Formula & Space group & System & experiment & Functional & Remark & Result \\
\hline
MoFe$_{2}$Sr$_{3}$O$_{9}$ & P$\bar{3}$c1 & - & - & r²SCAN+U & - & computed smallest direct band-gap energy E$_{g}$,dir 2.27 eV; computed band gap in the presence of spin-orbit coupling 2.25 eV \\
CsCdInTe3 & C2/c & - & band gap 1.78 eV (monoclinic) & B3LYP & - & computed smallest direct band-gap energy E$_{g}$,dir 2.14 eV \\
NaIn(CO3)2 & R-3 & - & - & HSE & - & computed smallest direct band-gap energy E$_{g}$,dir 6.37 eV; computed band gap in the presence of spin-orbit coupling 5.47 eV \\
MnMg$_{2}$F$_{6}$ & P4$_{2}$/mnm & - & - & HSE & - & computed smallest direct band-gap energy E$_{g}$,dir 5.78 eV \\
CuSbP$_{2}$Se$_{6}$ & R$\bar{3}$ & - & - & r²SCAN+rVV10 & - & computed smallest direct band-gap energy E$_{g}$,dir 1.44 eV \\
VPaTlO$_{5}$ & C2/c & - & - & r²SCAN & - & computed smallest direct band-gap energy E$_{g}$,dir 0.30 eV; computed band gap in the presence of spin-orbit coupling 0.29 eV \\
K3TiBr7 & #8 & - & - & HSE & - & computed smallest direct band-gap energy E$_{g}$,dir 2.03 eV; computed band gap in the presence of spin-orbit coupling 1.97 eV \\
DyTlSe$_{2}$ & R$\bar{3}$m & - & - & HSE & 4f levels left out & computed smallest direct band-gap energy E$_{g}$,dir 2.53 eV; computed band gap in the presence of spin-orbit coupling 1.61 eV; computed E$_{g}$^dir (with SOC) 2.36 eV \\
BaVO$_{6}$I & P1 & - & - & HSE & - & computed smallest direct band-gap energy E$_{g}$,dir 4.20 eV; computed band gap in the presence of spin-orbit coupling 4.00 eV; computed E$_{g}$^dir (with SOC) 4.19 eV \\
delta-gallium selenide & - & - & GaSe (P63mc): band gap 3.5 eV (film, 1 layer, 77 K, scanning tunnelling spectroscopy), band gap 3.0 eV (film, 2 layers, 77 K, scanning tunnelling spectroscopy); GaSe (hexagonal): density 5.03 g/cm³ (300 K) & HSE06+D3 & - & computed smallest direct band-gap energy E$_{g}$,dir 1.78 eV; computed band gap in the presence of spin-orbit coupling 1.68 eV; density ρ 5.22 g/cm^3; decomposition energy (negative if stable) -84 meV/atom \\
C12H12BiCl3N2 & P-1 & - & - & HSE & - & computed smallest direct band-gap energy E$_{g}$,dir 4.31 eV; computed band gap in the presence of spin-orbit coupling 3.91 eV; computed E$_{g}$^dir (with SOC) 3.96 eV \\
Na2BiGaBr6 & R3 & - & - & HSE & - & computed smallest direct band-gap energy E$_{g}$,dir 2.81 eV; computed band gap in the presence of spin-orbit coupling 1.71 eV; computed E$_{g}$^dir (with SOC) 1.71 eV \\
chalcostibite CuSbS2 & Pnma & on the r2SCAN+rVV10 structure & smallest direct gap 1.6 eV (300 K, optical absorption) & mBJ & - & computed smallest direct band-gap energy E$_{g}$,dir 1.13 eV \\
C$_{13}$H$_{12}$N$_{2}$O$_{2}$ & Cc & - & - & HSE & - & computed smallest direct band-gap energy E$_{g}$,dir 3.73 eV; computed band gap in the presence of spin-orbit coupling 3.73 eV \\
Sc$_{2}$MgO$_{4}$ & Fd$\bar{3}$m & - & - & HSE & - & computed smallest direct band-gap energy E$_{g}$,dir 5.73 eV \\
Gd$_{2}$Sr$_{2}$O$_{5}$ & P$\bar{3}$m1 & - & - & r²SCAN & - & computed smallest direct band-gap energy E$_{g}$,dir 3.69 eV \\
CrH16C8O2Br2 & P-1 & - & - & HSE & - & computed smallest direct band-gap energy E$_{g}$,dir 3.47 eV \\
PtCa$_{2}$O$_{4}$ & Pbca & - & - & HSE & - & computed smallest direct band-gap energy E$_{g}$,dir 2.41 eV; computed band gap in the presence of spin-orbit coupling 2.31 eV; computed E$_{g}$^dir (with SOC) 2.31 eV \\
CdPaPuO6 & P42nm & - & - & HSE & - & computed smallest direct band-gap energy E$_{g}$,dir 3.01 eV \\
C$_{14}$H$_{10}$N$_{2}$O$_{2}$ & P$\bar{1}$ & - & - & HSE & - & computed smallest direct band-gap energy E$_{g}$,dir 2.48 eV; computed band gap in the presence of spin-orbit coupling 2.46 eV \\
VPaLiO$_{5}$ & C2/c & - & - & HSE & - & computed smallest direct band-gap energy E$_{g}$,dir 2.25 eV; computed band gap in the presence of spin-orbit coupling 2.26 eV \\
ordered PbSe$_{0.25}$S$_{0.75}$ & R$\bar{3}$m & - & - & HSE & - & computed smallest direct band-gap energy E$_{g}$,dir 0.79 eV; computed band gap in the presence of spin-orbit coupling 0.27 eV \\
Co$_{2}$NiO$_{6}$ & C2/m & - & - & HSE & - & computed smallest direct band-gap energy E$_{g}$,dir 2.31 eV \\
Nb$_{3}$TeCl$_{7}$ & P$\bar{3}$m1 & - & - & HSE & - & computed smallest direct band-gap energy E$_{g}$,dir 1.57 eV; computed band gap in the presence of spin-orbit coupling 1.57 eV; computed E$_{g}$^dir (with SOC) 1.57 eV \\
C18H18Cl2N2O2 & P-1 & - & - & HSE & - & computed smallest direct band-gap energy E$_{g}$,dir 3.87 eV; computed band gap in the presence of spin-orbit coupling 3.77 eV \\
TlP$_{3}$O$_{9}$ & Cc & - & - & r²SCAN & - & computed smallest direct band-gap energy E$_{g}$,dir 3.61 eV; computed band gap in the presence of spin-orbit coupling 3.62 eV \\
Mn$_{2}$Ru(CN)$_{6}$ (manganese(II) hexacyanoruthenate(II)) & P$\bar{3}$1m & - & - & HSE & - & computed smallest direct band-gap energy E$_{g}$,dir 4.60 eV \\
Y$_{7}$LaO$_{12}$ & C2/c & - & - & HSE & - & computed smallest direct band-gap energy E$_{g}$,dir 5.61 eV \\
CoNi$_{2}$TeO$_{6}$ & R3 & - & - & HSE & - & computed smallest direct band-gap energy E$_{g}$,dir 3.15 eV; computed band gap in the presence of spin-orbit coupling 3.08 eV \\
CaC2-type barium peroxide & - & - & - & B3LYP & - & computed smallest direct band-gap energy E$_{g}$,dir 4.27 eV \\
orthorhombic iron disilicide & - & - & smallest direct gap 0.89 eV (β, single crystal, n-type, extrapolated to 0 K, photoconductivity) & B3LYP & - & computed smallest direct band-gap energy E$_{g}$,dir 1.82 eV \\
VCuS$_{3}$ & Pnma & - & - & HSE & - & computed smallest direct band-gap energy E$_{g}$,dir 0.83 eV \\